Crystal, Symmetry, Case, Method, Result, measured
rhombohedral ZnSiN₂ (zinc silicon nitride), R3m, (112̄0) plane strained biaxially by +1.5%, GLLB-SC, computed lowest direct band-gap energy E_dir 1.680 eV, -
monoclinic RbGe₃AsS₅, C2, -, r2SCAN+rVV10, net magnetic moment μ 0.00 Bohr magnetons per atom, -
orthorhombic ZnSiAsP, I2₁2₁2₁, -, r2SCAN+rVV10, D_calc 4.15 g/cm3; energy above the lowest-energy combination of other phases 8 meV per atom; cohesive energy 3.60 eV atom⁻¹, -
HfZr2, C2/m, (401) surface, r2SCAN, vacuum work function 3.21 eV, -
La2WO6, Ccce, -, r2SCAN, net magnetic moment μ 0.00 Bohr magnetons per atom, -
tetragonal Rb₃NiF₅, P4/mmm, -, r2SCAN+U, site magnetic moment (max.) 1.74 μ_B; saturation magnetisation μ_0M_s 0.00 T; energetic preference for ferromagnetism over the lowest-lying alternative ordering -45 meV per magnetic atom, -
monoclinic Sr₂NbMoO₆, P2₁/c, -, r2SCAN, D_calc 5.89 g/cm3; energy above the lowest-energy combination of other phases 1 meV per atom; cohesive energy 6.19 eV atom⁻¹, -
K3AuHg2Pb2, C2/m, -, r2SCAN+rVV10, ΔEf -0.25 eV atom⁻¹, -
LiSi6S, R-3m, -, r2SCAN+rVV10, computed bandgap 0.84 eV, -
orthorhombic RuGe₂, Cmce, -, LDA, "near-Fermi-level density of states (DOS, window half-width ≈ 0.4 eV) 0.602 states/eV per atom", -
tetragonal Ge₂Si, I4₁/amd, "+3% biaxial strain in (001), no Poisson relaxation", PET-OMAD-S (machine-learned potential), strain energy 18.84 meV per atom; ⟨σ∥⟩ (tension positive) 4.342 GPa, -
tetragonal BaPdPtSb₂, I4/mmm, -, r2SCAN, net magnetic moment μ 0.00 Bohr magnetons per atom, -
tetragonal CoScN, P4/mmm, -, PBEsol, site magnetic moment (max.) 1.04 μ_B; saturation magnetisation μ_0M_s 0.36 T; absolute spin polarisation at the Fermi level 36 %; energetic preference for ferromagnetism over the lowest-lying alternative ordering 28 meV per magnetic atom, -
rock-salt LiCl, Fm-3m, +1.5% biaxial strain in the (110) plane, PBEsol, computed bandgap 6.17 eV, unstrained LiCl (Fm-3m): band gap 9.4 eV
trigonal Li₄Cd₅V₈O₂₇, P3, -, HSE06, "computed smallest direct band-gap energy Eg,dir 2.19 eV", -
trigonal ZrWN, P3m1, -, LDA, ΔEf -1.06 eV atom⁻¹, -